HSE06 run on Cd6SSe4Te (C2) finished: lattice constant a = 13.78 Å, lattice constant b = 6.169 Å, lattice constant c = 8.730 Å, density = 5.424 g/cm³, mean distance to the nearest neighbour = 2.634 Å, β of the conventional cell = 108.4 °
HSE06 run on As₂BaO₆ (C2/c), iodine at the arsenic position (6-fold site), 1 in 8 finished: lattice constant a = 7.416 Å, lattice constant b = 18.50 Å, lattice constant c = 5.099 Å, mean distance from the doped site to its 6 nearest neighbours = 2.104 Å, change in volume per atom = 5.103 %
B3LYP run on S₄Tm₂Zn (Pnma) finished: lattice constant a = 13.501 Å, lattice constant b = 7.849 Å, lattice constant c = 6.347 Å; vs experiment: a = 13.308, b = 7.769, c = 6.285 Å (diffraction, on the paper's own axes)
MS2 run on pyrite-type RhSe₂ finished: lattice constant a = 6.004 Å; vs experiment: a = 6.002 Å (pyrite, 66.7 at.% Se, X-ray powder diffraction)
HSEsol run on F₃In (R-3c) finished: lattice constant a = 5.520 Å, lattice constant c = 14.280 Å; vs experiment: a = 5.419, c = 14.43 Å (VF3 type)
r²SCAN run on Ag₃KRb₂Sb₂ (R-3m), sodium at the potassium position, 1 in 4 finished: lattice constant a = 6.339 Å, lattice constant c = 22.93 Å, mean distance from the doped site to its 18 nearest neighbours = 4.132 Å, change in volume per atom = -0.746 %
optB88-vdW run on pyrochlore O₇Sn₂Ta₂ finished: lattice constant a = 10.692 Å; vs experiment: a = 10.475 Å (pyrochlore, powder)
r²SCAN run on KSrCO3F (P-6m2) finished: lattice constant a = 5.252 Å, lattice constant c = 4.716 Å, density = 3.032 g/cm³, mean distance to the nearest neighbour = 1.832 Å; vs experiment: a = 5.26, c = 4.696 Å
r2SCAN0 run on alpha-Al₂O₄Sr finished: lattice constant a = 5.137 Å, lattice constant b = 8.766 Å, lattice constant c = 8.407 Å, cell angle β = 93.49 degrees; vs experiment: a = 8.444, b = 8.822, c = 5.16 Å (298 K, powder diffraction, on the paper's own axes)
r²SCAN run on Nb₃V (Cmcm) finished: lattice constant a = 8.834 Å, lattice constant b = 9.398 Å, lattice constant c = 3.249 Å, density = 8.117 g/cm³, mean distance to the nearest neighbour = 2.716 Å, shortest distance from V to its first shell of neighbours = 2.690 Å
r²SCAN run on Ga2In5As2Sb5 (R3m), at 1.5 GPa finished: lattice constant a = 4.419 Å, lattice constant c = 75.96 Å, density = 5.708 g/cm³, mean distance to the nearest neighbour = 2.653 Å, shortest distance from Sb to its first shell of neighbours = 2.630 Å, longest distance from Sb to its first shell of neighbours = 2.819 Å
r2SCAN+D3(BJ) run on MoS₈W₃ (Imm2), -2% biaxial strain in the (010) plane finished: lattice constant a = 3.106 Å, lattice constant b = 24.94 Å, lattice constant c = 5.380 Å, density = 7.205 g/cm³, mean distance to the nearest neighbour = 2.390 Å, shortest distance from W to its first shell of neighbours = 2.385 Å
r2SCANh run on CdCsDySe₃ (Cmcm) finished: lattice constant a = 4.267 Å, lattice constant b = 16.121 Å, lattice constant c = 11.136 Å; vs experiment: a = 4.242, b = 15.827, c = 11.083 Å (153 K, diffraction, on the paper's own axes)
r²SCAN run on Ag₅In (R32), cadmium at the indium position, 1 in 4 finished: lattice constant a = 5.070 Å, lattice constant c = 14.45 Å, mean distance from the doped site to its 12 nearest neighbours = 2.928 Å, change in volume per atom = -0.352 %
PBEsol run on CrCoPt2 (P4/mmm) (remark: doubtful) finished: lattice constant a = 3.790 Å, lattice constant c = 3.680 Å; vs experiment: a = 3.819, c = 3.746 Å (diffraction)
r²SCAN run on Sr2Ca3LaTe6 (C2/m) finished: lattice constant a = 20.03 Å, lattice constant b = 4.582 Å, lattice constant c = 9.209 Å
r2SCAN+rVV10 run on GeS₄Sb₂ (R-3m), -3% biaxial strain in the (0001) plane finished: lattice constant a = 3.749 Å, lattice constant c = 38.28 Å, density = 4.752 g/cm³, mean distance to the nearest neighbour = 2.643 Å, shortest distance from Ge to its first shell of neighbours = 2.666 Å, longest distance from Ge to its first shell of neighbours = 2.666 Å
r²SCAN run on Au₃Hf₂Rh (P4mm), -0.5% uniaxial strain along [110] finished: lattice constant a = 3.495 Å, lattice constant c = 8.707 Å, density = 16.41 g/cm³, mean distance to the nearest neighbour = 2.818 Å, shortest distance from Au to its first shell of neighbours = 2.802 Å, longest distance from Au to its first shell of neighbours = 3.036 Å
r²SCAN run on ilmenite-type CuO₃V (R-3), +4.5% uniaxial strain along [0001] finished: lattice constant a = 4.888 Å, lattice constant c = 14.70 Å, density = 5.325 g/cm³, mean distance to the nearest neighbour = 1.831 Å, shortest distance from O to its first shell of neighbours = 1.775 Å, longest distance from O to its first shell of neighbours = 2.278 Å
r²SCAN run on HfNbO₄ (P-42₁m) finished: lattice constant a = 4.822 Å, lattice constant c = 6.315 Å
r²SCAN run on CaMo₂O₅ (P2₁/m), -1.5% biaxial strain in the (100) plane finished: lattice constant a = 5.328 Å, lattice constant b = 3.287 Å, lattice constant c = 11.65 Å, density = 5.079 g/cm³, mean distance to the nearest neighbour = 1.936 Å, shortest distance from Ca to its first shell of neighbours = 2.382 Å
r²SCAN run on wurtzite SeZn (P6₃mc), +1% uniaxial strain along [1-100] finished: lattice constant a = 4.024 Å, lattice constant c = 6.561 Å, density = 5.247 g/cm³, mean distance to the nearest neighbour = 2.455 Å, shortest distance from Se to its first shell of neighbours = 2.455 Å, longest distance from Se to its first shell of neighbours = 2.461 Å; vs experiment: unstrained SeZn (hexagonal, P63mc): a = 3.996, c = 6.53 Å; unstrained SeZn (wurtzite, P63mc): density = 5.26 g/cm³ (300 K)
r²SCAN run on AlAuLu (P31m) finished: lattice constant a = 7.129 Å, lattice constant c = 4.046 Å
r²SCAN run on Ge₃Sc₅ (P6₃/mcm), hafnium at the scandium position (8-fold site), 1 in 20 finished: lattice constant a = 7.935 Å, lattice constant c = 5.887 Å, mean distance from the doped site to its 8 nearest neighbours = 2.866 Å, change in volume per atom = -0.261 %
r²SCAN run on Ag₆CdMg₅ (C2/m) (remark: doubtful: the k-mesh, or the interpolation on it, may be too coarse) finished: lattice constant a = 8.137 Å, lattice constant b = 14.03 Å, lattice constant c = 4.666 Å
r2SCAN+rVV10 run on S₂Ta (R-3m), ruthenium at the tantalum position, 12.5% Ru finished: lattice constant a = 3.357 Å, lattice constant c = 36.04 Å, mean distance from the doped site to its 6 nearest neighbours = 2.422 Å, change in volume per atom = -0.501 %
r²SCAN run on Mg6Ag5Sn (Immm) (remark: doubtful: the k-mesh, or the interpolation on it, may be too coarse) finished: lattice constant a = 4.624 Å, lattice constant b = 6.978 Å, lattice constant c = 14.00 Å
r²SCAN run on Ge₁₄SiSn (R3m) finished: lattice constant a = 4.045 Å, lattice constant c = 79.24 Å, density = 5.163 g/cm³, mean distance to the nearest neighbour = 2.457 Å
r²SCAN run on As₂Ba₃S₈ (P-3m1), -1.5% biaxial strain in the (0001) plane finished: lattice constant a = 6.680 Å, lattice constant c = 8.871 Å, density = 3.965 g/cm³, mean distance to the nearest neighbour = 2.380 Å, shortest distance from Ba to its first shell of neighbours = 3.072 Å, longest distance from Ba to its first shell of neighbours = 3.666 Å
r2SCAN+D4 run on L12-ordered IrMn₃ finished: lattice constant a = 3.804 Å; vs experiment: a = 3.78 Å (L12 (AuCu3 type))
r²SCAN run on Al₃AsGaSb₃ (R3m) finished: lattice constant a = 4.275 Å, lattice constant c = 41.89 Å, density = 4.441 g/cm³, mean distance to the nearest neighbour = 2.587 Å, shortest distance from Ga to its first shell of neighbours = 2.632 Å, longest distance from Ga to its first shell of neighbours = 2.647 Å
PBEsol run on As₄GaIn₃ (Amm2), +4.5% biaxial strain in the (001) plane finished: lattice constant a = 4.426 Å, lattice constant b = 10.93 Å, lattice constant c = 9.790 Å, density = 5.007 g/cm³, mean distance to the nearest neighbour = 2.597 Å, shortest distance from As to its first shell of neighbours = 2.536 Å